Simulation summary

MgTi2CN2 (P-3m1); PBEsol, quasi-harmonic to first order, at constant pressure, with the electrons' part, if any; heat capacity at constant pressure at 300 K by PBEsol 109.8 J/(mol K)
sulvanite-type Cu3NbTe4; GGA-PBEsol; lowest optical phonon at the zone centre (negative if imaginary) 65.31 cm⁻¹; mean linear thermal expansion coefficient at 300 K 11.91 10⁻⁶/K; mean Grüneisen parameter at 300 K 0.825; heat capacity at constant pressure at 300 K 192.56 J/(mol K); entropy at 298.15 K 310.88 J/(mol K)
antiperovskite Sc3InN; PET-OMAD-S (machine-learned potential); lowest optical phonon at the zone centre (negative if imaginary) 150.4 cm⁻¹; mean linear thermal expansion coefficient at 300 K 8.948 10⁻⁶/K; mean Grüneisen parameter at 300 K 1.379; heat capacity at constant pressure at 300 K 110.20 J/(mol K); entropy at 298.15 K 127.05 J/(mol K)
O3-NaRhO2 (R-3m); GGA-PBEsol; lowest optical phonon at the zone centre (negative if imaginary) 175.1 cm⁻¹; mean linear thermal expansion coefficient at 300 K 11.19 10⁻⁶/K; mean Grüneisen parameter at 300 K 1.392; heat capacity at constant pressure at 300 K 78.96 J/(mol K); entropy at 298.15 K 71.12 J/(mol K)
PbTa2O6 (P-31m); PET-OMAD-S (machine-learned potential); lowest optical phonon at the zone centre (negative if imaginary) 44.47 cm⁻¹; mean linear thermal expansion coefficient at 300 K 7.492 10⁻⁶/K; mean Grüneisen parameter at 300 K 0.831; heat capacity at constant pressure at 300 K 176.85 J/(mol K); entropy at 298.15 K 224.91 J/(mol K)
Ba2MgCl6 (P21/c); PET-MAD, harmonic, on a structure that the potential relaxed and DFT didn't; ratio of the lowest phonon gap's upper edge to its lower (1 if there is no gap) by a learned potential 1.06; zero-point energy by a learned potential 27.0 meV per atom; vibrational entropy at 298 K by a learned potential 342.9 J/(mol K)
HgAu2Se2 (C2/m); r²SCAN+rVV10, harmonic; ratio of the lowest phonon gap's upper edge to its lower (1 if there is no gap) by r2SCAN 1.47; zero-point energy by r2SCAN 21.0 meV per atom; vibrational entropy at 298 K by r2SCAN 246.0 J/(mol K)
rock-salt RbF (Fm-3m); GGA-PBEsol; mean linear thermal expansion coefficient at 300 K 34.85 10⁻⁶/K; mean Grüneisen parameter at 300 K 1.669; heat capacity at constant pressure at 300 K 50.64 J/(mol K); entropy at 298.15 K 80.98 J/(mol K); vs lab value: linear thermal expansion coefficient 27.5 10⁻⁶/K (295 K), Grüneisen parameter 1.37 (NaCl structure, 298 K, thermal expansion data), heat capacity 50.5 J/(mol K) (B1, 298.15 K), standard entropy 75 J/(mol K) (cubic, 298 K)
Zr6OsPb2 (P-62m), element: Os; a learned potential, harmonic, at constant volume, on a structure that the potential relaxed and DFT didn't; harmonic heat capacity at 298 K by a learned potential 216.9 J/(mol K)
GaAlP2 (P-4m2); GGA-PBEsol; lowest optical phonon at the zone centre (negative if imaginary) 116.9 cm⁻¹; mean linear thermal expansion coefficient at 300 K 3.761 10⁻⁶/K; mean Grüneisen parameter at 300 K 0.557; heat capacity at constant pressure at 300 K 85.08 J/(mol K); entropy at 298.15 K 95.52 J/(mol K)
Ruddlesden–Popper bilayer strontium ruthenate (Sr3Ru2O7) (I4/mmm); PBEsol+DMFT at 600 K; magnetic ions' share of the states at the poorer edge of the gap by DMFT, taken as 0 if there is no gap or a wide band sets it 0.0 %; electronic heat capacity coefficient by DMFT 64 mJ/(mol K²); vs lab value: Sr3Ru2O7 (Ccce): Sommerfeld coefficient 220 mJ/(mol K²) (by heat capacity)
Ni3Zn3Si4 (Im-3m); a learned potential, quasi-harmonic to first order, at constant pressure, on a structure that the potential relaxed and DFT didn't; heat capacity at constant pressure at 300 K by a learned potential 229 J/(mol K)
ThRh3B (Pm-3m), temperature: 300; PET-OMat, anharmonic (SCPH), at 300 K, on a structure that the potential relaxed and DFT didn't; volume at 300 K by SCPH in a learned potential 15.76 Å³ per atom; vibrational entropy at 300 K by SCPH in a learned potential 170.5 J/(mol K)
HfPtSi (Pnma); PET-OMAD-S (machine-learned potential); lowest optical phonon at the zone centre (negative if imaginary) 79.47 cm⁻¹; mean linear thermal expansion coefficient at 300 K 8.645 10⁻⁶/K; mean Grüneisen parameter at 300 K 2.031; heat capacity at constant pressure at 300 K 69.42 J/(mol K); entropy at 298.15 K 96.60 J/(mol K)
L21 HoAg2In; PBEsol, harmonic; ratio of the lowest phonon gap's upper edge to its lower (1 if there is no gap) by PBEsol 1; zero-point energy by PBEsol 17.9 meV per atom; vibrational entropy at 298 K by PBEsol 185.6 J/(mol K)
TlAcTe2 (R3m), element: Tl; r²SCAN+rVV10, harmonic; ratio of the lowest phonon gap's upper edge to its lower (1 if there is no gap) by r2SCAN 1.11; zero-point energy by r2SCAN 13.3 meV per atom; vibrational entropy at 298 K by r2SCAN 218.0 J/(mol K); harmonic heat capacity at 298 K by r2SCAN 98.8 J/(mol K); mean frequency of Tl's vibrations by r2SCAN 40 cm⁻¹; root-mean-square displacement of Tl along one axis at 298 K by r2SCAN with dispersion forces 0.167 Å
KSrAs (P63/mmc), at: M; PET-MAD, harmonic (on a structure that the potential relaxed and DFT didn't); ratio of the lowest phonon gap's upper edge to its lower (1 if there is no gap) by a learned potential 1; zero-point energy by a learned potential 20.4 meV per atom; vibrational entropy at 298 K by a learned potential 128.4 J/(mol K); harmonic heat capacity at 298 K by a learned potential 72.9 J/(mol K); lowest phonon at M (negative if imaginary) by a learned potential 27 cm⁻¹
LiPt2Al (I4/mmm); PBEsol, harmonic; ratio of the lowest phonon gap's upper edge to its lower (1 if there is no gap) by PBEsol 1.82; zero-point energy by PBEsol 45.1 meV per atom; vibrational entropy at 298 K by PBEsol 113.2 J/(mol K); harmonic heat capacity at 298 K by PBEsol 86.8 J/(mol K)
ErGa4 (Imma); PBEsol, quasi-harmonic to first order, at constant pressure, with the electrons' part, if any; heat capacity at constant pressure at 300 K by PBEsol 125.5 J/(mol K)
antiperovskite Sr3SbN (Pm-3m), element: Sr; PET-MAD, harmonic (on a structure that the potential relaxed and DFT didn't); ratio of the lowest phonon gap's upper edge to its lower (1 if there is no gap) by a learned potential 1.12; zero-point energy by a learned potential 27.3 meV per atom; vibrational entropy at 298 K by a learned potential 198.0 J/(mol K); harmonic heat capacity at 298 K by a learned potential 117.5 J/(mol K); mean frequency of Sr's vibrations by a learned potential 108 cm⁻¹; root-mean-square displacement of Sr along one axis at 298 K by a learned potential 0.118 Å
Ca3SbH(BH4)2 (P21); a learned potential, harmonic, on a structure that the potential relaxed and DFT didn't; ratio of the lowest phonon gap's upper edge to its lower (1 if there is no gap) by a learned potential 1.06; zero-point energy by a learned potential 164.4 meV per atom; vibrational entropy at 298 K by a learned potential 234 J/(mol K)
Zr3Al (Pm-3m); GGA-PBEsol; mean linear thermal expansion coefficient at 300 K 8.253 10⁻⁶/K; mean Grüneisen parameter at 300 K 1.338; heat capacity at constant pressure at 300 K 97.04 J/(mol K); entropy at 298.15 K 131.76 J/(mol K); vs lab value: linear thermal expansion coefficient 8.46 10⁻⁶/K
AgAlTe2 (I-42d); PBEsol, harmonic; ratio of the lowest phonon gap's upper edge to its lower by PBEsol (1 if there is no gap) 1.89; zero-point energy by PBEsol 26.7 meV per atom; vibrational entropy at 298 K by PBEsol 166.0 J/(mol K); harmonic heat capacity at 298 K by PBEsol 94.4 J/(mol K)
α-zirconium (Zr); GGA-PBEsol; lowest optical phonon at the zone centre (negative if imaginary) 69.35 cm⁻¹; mean linear thermal expansion coefficient at 300 K 5.371 10⁻⁶/K; mean Grüneisen parameter at 300 K 0.864; heat capacity at constant pressure at 300 K 25.00 J/(mol K); entropy at 298.15 K 40.95 J/(mol K); vs lab value: linear thermal expansion coefficient 5.85 10⁻⁶/K (hcp, 293 K), Grüneisen parameter 1.09, heat capacity 25.2 J/(mol K) (273 to 373 K), standard entropy 39 J/(mol K) (hexagonal)